DFT results

Zn2CuSr2Sb3 (P63/mmc) by r2SCAN+rVV10 → energy above the ground-state hull 0.0 meV atom⁻¹, E_coh 3.16 eV/atom, total density of states (TDOS) at EF 0.02 per eV per atom, Sommerfeld parameter γ from the bare DOS at EF 0.40 mJ/(mol K²), D_calc 5.79 g/cc, ΔEf with SOC -0.684 eV/atom
V3Se2 (I4/mmm) by PBEsol+DMFT → Sommerfeld coefficient 9.095 mJ/(mol K²)
PdLi2H2 (I4/mmm) by DFT-r2SCAN → vibrational entropy at 50 K 7.0 J/(mol K), vibrational entropy at 100 K 22.0 J/(mol K), vibrational entropy at 200 K 56.0 J/(mol K), vibrational entropy at 298 K 85.5 J/(mol K), vibrational entropy at 600 K 152.0 J/(mol K), vibrational entropy at 1000 K 208.5 J/(mol K)
Be17Ru2 (R-3m) by a learned potential, harmonic, at constant volume, on a structure that the potential relaxed and DFT didn't → MLIP harmonic CV(298 K) 300 J/(mol K)
In6AsO12 (R-3) by DFT-r2SCAN → vibrational entropy at 50 K 34 J/(mol K), vibrational entropy at 100 K 114 J/(mol K), vibrational entropy at 200 K 276 J/(mol K), vibrational entropy at 298 K 412 J/(mol K), vibrational entropy at 600 K 703 J/(mol K), vibrational entropy at 1000 K 935 J/(mol K)
Pd2LaB2C (I4/mmm) by r2SCAN, harmonic, at constant volume → r2SCAN harmonic phonon heat capacity at 298 K 120.0 J/(mol K)
TiTa4 (R-3m) by PBEsol+DMFT → Sommerfeld coefficient 18.780 mJ/(mol K²)
Co3Si (Cmcm) by PBEsol+DMFT → Sommerfeld coefficient 43.92 mJ/(mol K²)
RhFeCa2O6 (P21/c) by r2SCAN+U → energy above the ground-state hull 7 meV atom⁻¹, total density of states (TDOS) at EF 0.21 per eV per atom, Sommerfeld parameter γ from the bare DOS at EF 4.9 mJ/(mol K²), D_calc 4.95 g/cc
Al3NPAs (Imm2) by DFT-PBEsol → min. optical phonon freq. at Γ (imag. as negative) 95.78 cm^-1, mean linear thermal expansivity at room temperature 3.629 10⁻⁶/K, Grüneisen coefficient at a temperature of 300 K 0.551, heat capacity at constant pressure (300 K) 121.80 J/(mol K), entropy at 298.15 K 127.56 J/(mol K)
RuCr4 (I4/m) by PBEsol+DMFT → Sommerfeld coefficient 18.785 mJ/(mol K²)
Cu3Pd2Ca (P6/mmm) by DFT-r2SCAN → energy above the ground-state hull 9 meV atom⁻¹, E_coh 4.01 eV/atom, total density of states (TDOS) at EF 0.30 per eV per atom, Sommerfeld parameter γ from the bare DOS at EF 4.20 mJ/(mol K²), D_calc 7.72 g/cc
Cr8Fe (I4/mmm) by DFT-r2SCAN → energy above the ground-state hull 96 meV atom⁻¹, E_coh 3.52 eV/atom, total density of states (TDOS) at EF 0.13 per eV per atom, Sommerfeld parameter γ from the bare DOS at EF 2.88 mJ/(mol K²), D_calc 6.87 g/cc
NiMgP (Pnma) by DFT-r2SCAN → energy above the ground-state hull 23 meV atom⁻¹, E_coh 3.90 eV/atom, total density of states (TDOS) at EF 0.42 per eV per atom, Sommerfeld parameter γ from the bare DOS at EF 3.00 mJ/(mol K²), D_calc 4.70 g/cc
Ir2Si (Fm-3m) by DFT-PBEsol → min. optical phonon freq. at Γ (imag. as negative) 160.6 cm^-1, mean linear thermal expansivity at room temperature 6.167 10⁻⁶/K, Grüneisen coefficient at a temperature of 300 K 1.976, heat capacity at constant pressure (300 K) 69.57 J/(mol K), entropy at 298.15 K 92.49 J/(mol K); vs measured: Ir2Si (Pnma): linear thermal expansion coefficient = 9.37 10⁻⁶/K (powder, 298 to 1373 K, high-temperature X-ray diffraction)
Ga2MgSe4 (I-4) by r2SCAN+rVV10 → CV at 50 K 55.3 J/(mol K), CV at 100 K 107.8 J/(mol K), CV at 200 K 150.5 J/(mol K), CV at 298 K 163.1 J/(mol K), CV at 600 K 171.5 J/(mol K), CV at 1000 K 173.6 J/(mol K)